BaIr<sub>2</sub>P<sub>2</sub> (#139) | r²SCAN | plasma energy 4.3 eV | root mean square Fermi speed 0.54 ×10⁶ m/s | states of both spins at Fermi level 0.49 per eV per atom | electron phonon coupling lambda 0.59 | transport electron phonon coupling 0.62 | phonon energy below which half of the transport coupling lies 13 meV
Na4B2O5 (C2/c) | r²SCAN | isochoric specific heat at 298 K 0.996 J/(g K)
CsNa2TaO4 (I-42m) | r²SCAN | computed least direct gap 4.39 eV | computed band gap with spin-orbit coupling 4.34 eV
La4AuIn3 (P4/mmm) | r²SCAN | formation energy -0.68 eV/atom
rhombohedral perovskite KNbO<sub>3</sub>, +0.75% uniaxial strain along [1-100] | r²SCAN (remark: doubtful: the cells may differ in a second way, such as a distortion that only some of them made, so their differences needn't come from the stated change) | lattice constant c 6.957 Å | density 4.589 g/cm³ | mean distance to the nearest neighbour 2.063 Å | shortest distance from Nb to its first shell of neighbours 1.881 Å | longest distance from Nb to its first shell of neighbours 2.170 Å | mean transverse strain -0.292 % [experimental value: unstrained KNbO3 (orthorhombic, Amm2): density = 4.621 g/cm³ (single crystal)]
Li<sub>2</sub>CaThCl<sub>8</sub> (#2) | r²SCAN+rVV10 shifted to the HSE06 gap | refractive index at 589 nm (at 35° from b) 1.69 | refractive index at 589 nm (at 11° from c) 1.73 | refractive index at 589 nm (at 35° from a) 1.73
ZrCuGa (#216) | GGA-PBEsol | Poisson's ratio (Hill average) 0.279 | longitudinal speed of sound in a polycrystal 5.419 km/s | transverse speed of sound in a polycrystal 3.002 km/s | elastic Debye temperature 385.4 K
MgVO<sub>3</sub> (#63) | r²SCAN | computed band gap 1.76 eV
CoBiS (Pmn21), +2.25% biaxial strain in the (010) plane, other dimensions held | SevenNet-l3i5 (machine-learned potential) | energy relative to the unstrained cell 13.30 meV/atom | mean in-plane stress, positive in tension 4.758 GPa
Ba<sub>2</sub>GeO<sub>2</sub>S<sub>2</sub> (#11), (0 1 0) facet, 6.1 Å film | GGA-PBEsol | surface electron affinity 2.20 eV
C<sub>10</sub>H<sub>18</sub>N<sub>2</sub>O<sub>8</sub>Zn (#14) | r²SCAN+rVV10 | elastic constant (C11) 34.4 GPa | elastic constant (C12) 11.9 GPa | elastic constant (C13) 18.1 GPa | elastic constant (C22) 32.0 GPa | elastic constant (C23) 14.0 GPa | elastic constant (C33) 41.2 GPa
Ba<sub>3</sub>MgPtO<sub>6</sub> (#167), at 600 K | r²SCAN | lattice thermal conductivity within one 100 nm grain (a) 1.8 W/(m K) | lattice thermal conductivity within one 100 nm grain (b) 1.8 W/(m K) | lattice thermal conductivity within one 100 nm grain (c) 2.9 W/(m K)
La<sub>2</sub>Au<sub>4</sub>GaAl<sub>3</sub> (#115) | r²SCAN | shear modulus 39.8 GPa | Young's modulus 106 GPa | Poisson ratio 0.33 | density 9.71 g/cm³ | hydrostatic bulk modulus 103 GPa | universal anisotropy index 0.40
Au<sub>2</sub>In (#139) | HSE12+SOC | computed band gap 0.00 eV
HfMnGa<sub>5</sub> (#123) | r²SCAN | electrons per atom (filled shells, Hf 5d) 3.3 | band centre from the Fermi level (filled shells, Hf 5d) -3.01 eV | electrons per atom (filled shells, Mn 3d) 5.9 | band centre from the Fermi level (filled shells, Mn 3d) -2.16 eV | electrons per atom (filled shells, Ga 4s) 1.1 | band centre from the Fermi level (filled shells, Ga 4s) -6.80 eV
Ra<sub>3</sub>Ir(CN)<sub>3</sub> (#176) | r²SCAN | mean Bader charge (Ra) 1.50 e | mean Bader charge (Ir) -0.41 e | mean Bader charge (C) 0.31 e | mean Bader charge (N) -1.67 e
BaFeAgP (#129) | r²SCAN | field gradient Vzz (Ag) 14.4 ×10²¹ V/m² | field gradient's asymmetry (Ag) 0.01 | field gradient Vzz (P) 0.38 ×10²¹ V/m² | field gradient's asymmetry (P) 0.64
CaZrP<sub>2</sub>O<sub>8</sub> (#12), on the lattice of SrZrP2O8 | r²SCAN | mean distance to the nearest neighbour 1.653 Å | mean distance from the Ca site to its 6 nearest neighbours 2.546 Å
Ba<sub>2</sub>CaIn<sub>2</sub>O<sub>6</sub> (#139) | r²SCAN | quadrupole coupling size (Ca) 0.283 MHz | highest NQR line (Ca) 0.061 MHz | field gradient Vzz (In) 8.67 ×10²¹ V/m² | field gradient's asymmetry (In) 0.00 | quadrupole coupling size (In) 162 MHz | highest NQR line (In) 27.0 MHz
HfSSe (#11) | rVV10 | lowest optical phonon at the zone centre (negative if imaginary) 53.35 cm⁻¹
YPt<sub>2</sub>Au<sub>3</sub> (#44) | r²SCAN | states at Fermi level with spin-orbit coupling 0.27 per eV per atom
BaCu<sub>2</sub>O<sub>2</sub> (#141), Cu 2p core level, reference: copper, in space group 225 | r²SCAN | binding energy from the valence band top 932.53 eV | binding energy shift -0.17 eV | initial state part of the shift -1.20 eV | screening part of the shift 1.03 eV
NaHCl<sub>2</sub> (#58), +4.5% uniaxial strain along [010] | r²SCAN | hole mass (harmonic mean over directions) 1.359 m_e | energy relative to the unstrained cell 2.971 meV/atom | uniaxial stress, positive in tension 0.974 GPa
Li<sub>2</sub>SrTa<sub>2</sub>O<sub>7</sub> (#139) | r²SCAN | gap slope with pressure 5.6 meV/GPa | computed gap slope with log volume -0.54 eV | computed least direct gap slope with log volume 0.58 eV | hydrostatic bulk modulus 96.2 GPa
Cs2BaV2O7 (R-3m) | r²SCAN | formation energy -2.70 eV/atom
TlAgSe (#62) | r²SCAN+rVV10 | formation energy -0.30 eV/atom [experimental value: formation enthalpy = -74.3 kJ/mol (298 K, EMF)]
Sn2Sb2Te4S (P-3m1), holes | r²SCAN with spin–orbit coupling (remark: The undoped crystal's own electrons and holes change the coefficient by 10 μV/K or more up to 10¹⁸ per cm³ at 300 K, up to 10¹⁹ at 600 K and up to 10²⁰ at 900 K, and the second set's often at heavier doping and lower temperature too. Those values hang on the gap, and on giving electrons and holes the same relaxation time. r2SCAN usually makes a gap too narrow. HSE06 gives these bands a gap of 0.11 eV) | Seebeck coefficient at 600 K (doping 1e+18 per cm³) 94 μV/K | Seebeck coefficient at 600 K (doping 1e+19 per cm³) 246 μV/K | Seebeck coefficient at 600 K (doping 1e+20 per cm³) 187 μV/K | Seebeck coefficient at 600 K (doping 1e+21 per cm³) 67 μV/K
RuSbAs (#31), mobile electrons | HSE06 with spin–orbit coupling | highest power factor over relaxation time (300 K) 7.6 ×10¹⁰ W/(m K² s) | highest power factor over relaxation time (600 K) 22 ×10¹⁰ W/(m K² s) | highest power factor over relaxation time (900 K) 44 ×10¹⁰ W/(m K² s)
BaAu<sub>2</sub>SnSe<sub>4</sub> (#23) | r²SCAN+rVV10 and r²SCAN | strongest Raman line 179 cm-1 | strongest Raman line percent of area 44 | strongest Raman line efficiency 11000 ×10⁻⁹ per cm per sr | total Raman efficiency 24000 ×10⁻⁹ per cm per sr | mean electronic permittivity 7.44
Fe(OH)Cl (#14) | r²SCAN+U+rVV10 | nearest neighbours (O–H) 0.97 Å | nearest neighbours (Fe–O) 2.04 Å | nearest neighbours (H–Cl) 2.22 Å
GdCrTeO<sub>6</sub> (#163), at 600 K | r²SCAN+U | lattice thermal conductivity 5.0 W/(m K) | isotopically pure lattice thermal conductivity 5.1 W/(m K) | lattice thermal conductivity in 100 nm grains 4.0 W/(m K) | lattice thermal diffusivity 1.7 mm²/s | isochoric heat capacity 3.02 MJ/(m³ K) | heat capacity weighted anharmonic linewidth percent of frequency 1.8
LaTcO<sub>4</sub>Br (#12) | r²SCAN shifted to the HSE06 gap | refractive index at 589 nm (along b) 1.91 | refractive index at 589 nm (at 22° from a) 2.09 | refractive index at 589 nm (at 35° from c) 2.14